Computed values

Compound	Symmetry	System	Method	Remark	Maximum zone-center phonon frequency (no LO-TO splitting) [cm⁻¹]	experiment
L12 Pt3In	-	+0.75% [111] uniaxial strain	optB88-vdW	without LO-TO splitting	174	-
AgSn(SO4)2	R-3	-	r2SCAN	has imaginary modes; without LO-TO splitting	1247	-
LaNiSb	No. 216	-	PBEsol	without LO-TO splitting	165	-
beta-HgB4O7	-	-	r2SCAN	without LO-TO splitting	1309	-
Cd7Se5Te2	R3m	-	Stillinger-Weber (force field)	without LO-TO splitting	251	-
Sc3SbO7	No. 63	-	r2SCAN	has imaginary modes; without LO-TO splitting	873	-
CsRbScInO4	No. 10	fixed CsRbTlInO4 cell	r2SCAN	without LO-TO splitting	469	-
zinc-blende AlP	No. 216	-	r2SCAN	without LO-TO splitting	439	zone-centre TO phonon 54.62 meV (zincblende, 300 K)
HfZr2S6	No. 12	-	MACE-MPA-0+D3(BJ) (machine-learned potential)	without LO-TO splitting	330	-
LiAg2Si	Fm-3m	-	HSE12s+SOC	without LO-TO splitting	333	-
La3CoSn	No. 221	(111) plane strained biaxially by +1.6%	r2SCAN	without LO-TO splitting	119	-
MoTiSi3C5	No. 156	-	PET-OMat-S (machine-learned potential)	without LO-TO splitting	803	-
Ca2Mo3O8	No. 2	-	r2SCAN+U	without LO-TO splitting	663	-
Ti4InC2P	No. 187	-	PBEsol	without LO-TO splitting	622	-
thiourea (CH4N2S)	No. 62	under 4.5 GPa	r2SCAN+D3(BJ)	without LO-TO splitting	3539	CH4N2S (Pnma) at ambient pressure: highest zone-centre phonon 3377 cm⁻¹ (powder, FTIR transmission)
TiNbGaC	No. 187	-	PET-OMat-S (machine-learned potential)	without LO-TO splitting	643	-
Cd4HgSSe4	No. 160	(0001) plane strained biaxially by +1.6%	PET-MAD-S 1.6 (machine-learned potential)	without LO-TO splitting	266	-
ScZrRhCu	No. 216	under 12 GPa	PET-OMAD-S (machine-learned potential)	without LO-TO splitting	259	-
Pb4Zr3TiO12	No. 8	-	HSE06	without LO-TO splitting	739	-
Ta4SbC2As	No. 187	-	MACE-MPA-0 (machine-learned potential)	without LO-TO splitting	559	-
Fe(NH3)2C2O4	No. 15	-	r2SCAN+U+rVV10	without LO-TO splitting	3488	-
Pd2In	C2/m	-	PET-OMAD-S (machine-learned potential)	without LO-TO splitting	197	-
SrHfO3	No. 63	fixed SrPtO3 cell	r2SCAN+D3(BJ)-ATM	without LO-TO splitting	839	-
La2W4SiGe3C2	No. 107	-1.6% [110] uniaxial strain	PET-MAD-S 1.6 (machine-learned potential)	without LO-TO splitting	822	-